Computed values

With r²SCAN+U, we obtain for Np2CaLiO8 (Cm) an average volume per atom of 14 Å^3/atom. Calculations on Ge3SiO8 (Cmmm) with HSEsol yield a ΔHf of -2.1 eV per atom. Calculations on PbPt5Ge (P4/mmm) with HSE06 (remark: without LO-TO splitting) yield a top zone-centre optical mode of 249 1/cm. With HSE06+SOC, we obtain for conduction electrons in TiBaGe2O7 (C2) (remark: The electrons are so heavy that they may hop rather than move in bands, which the calculation assumes) a peak relaxation-time-normalized power factor at 300 K of 12 ×10¹⁰ W/(m K² s), a peak relaxation-time-normalized power factor at 600 K of 9.1 ×10¹⁰ W/(m K² s) and a peak relaxation-time-normalized power factor at 900 K of 7.0 ×10¹⁰ W/(m K² s). With PET-OMAD-S (machine-learned potential), we obtain for stannite CdCu2GeSe4 (-3.6% (001) biaxial strain, out-of-plane dimension fixed) (remark: without LO-TO splitting) a top zone-centre optical mode of 291 1/cm. Experimentally, unstrained CdCu2GeSe4 (Pmn21) has a highest zone-centre phonon of 277 cm⁻¹ (powder, 295 K, micro-Raman). Calculations on Ti2CaSrN4 (P4mm) with r2SCAN yield an ab-plane hole mass of 0.42 m_0 and a hole effective mass along c of 2.5 m_0. Calculations on AlIn2ScN4 (R-3m) ((0001) biaxial strain, ε = +3.6%) with PBEsol on HSE06 bands+SOC yield an isotropic average of the electron mobility at T = 300 K of 612.2 cm²/Vs, an average electron mobility μe parallel to the strain plane at 300 K of 602.7 cm²/Vs, a μe,⊥(300 K) along the strain-plane normal of 631.3 cm²/Vs, a one-third of the trace of the hole mobility tensor at 300 K of 32.49 cm²/Vs, a μp (∥ strained plane, avg., 300 K) of 18.66 cm²/Vs and a hole drift mobility perpendicular to the plane of strain (T = 300 K) of 60.16 cm²/Vs. With HSE06, we obtain for the Ta2MnZn2O8 (100) surface (C2/c) (top layer Zn, then O, from the bulk band edges) a surface electron affinity (EA) of 1.3 eV. Calculations on ZnCd3Au4 (P4/mmm) with G0W0@r²SCAN yield a τe at 2 eV (G₀W₀) of 19.3 fs, a G0W0 electron inelastic scattering length at 2 eV of 25.7 nm, a G0W0 electron inelastic scattering length at 5 eV of 5.1 nm, a G0W0 quasiparticle lifetime of holes 2 eV below the Fermi level of 15.0 fs and a G0W0 hole inelastic mean free path at 2 eV of 18.2 nm. Calculations on Pt3SnBi2 (Cmcm) with r2SCAN yield a Bi 6s orbital occupancy per atom of 1.9, a centre of gravity of the occupied Bi 6s states with respect to the Fermi energy of -11.13 eV, a Bi 6p orbital occupancy per atom of 3.0 and a centre of gravity of the occupied Bi 6p states with respect to the Fermi energy of -3.78 eV. With r2SCAN, we obtain for Sn3La5Sr (P63/mcm) a Vzz(Sr) of 3.54 ×10²¹ V/m², an EFG asymmetry parameter η at the Sr site of 0.00, an absolute value of the nuclear quadrupole coupling constant of strontium of 26.1 MHz, a highest Sr NQR frequency of 4.35 MHz, a Vzz(Sn) of 3.24 ×10²¹ V/m² and an EFG asymmetry parameter η at the Sn site of 0.45. With r2SCAN, we obtain for AgRbSi2 (P4/mmm) a me* of 0.52 m_0. Calculations on YCo2SiB (I4mm) with r2SCAN yield a L* value of 73, a CIELAB red-green coordinate a* of 5, a colour coordinate b* of 4 and a chroma C* of 6. With DD-RSH-CAM, we obtain for a substitutional molybdenum impurity at the vanadium site in alpha-V2Zn2O7 (remark: further charges may be stable) a (+1/0) donor level above the valence band of 3.41 eV. With r²SCAN+rVV10, we obtain for ZrAg2BaS4 (I222) a compression modulus of 42 GPa. Calculations on conduction electrons in Ru5Ta3B2 (P4/mbm) with HSE06+SOC yield a peak relaxation-time-normalized power factor at 300 K of 0.56 ×10¹⁰ W/(m K² s), a peak relaxation-time-normalized power factor at 600 K of 1.4 ×10¹⁰ W/(m K² s) and a peak relaxation-time-normalized power factor at 900 K of 1.6 ×10¹⁰ W/(m K² s).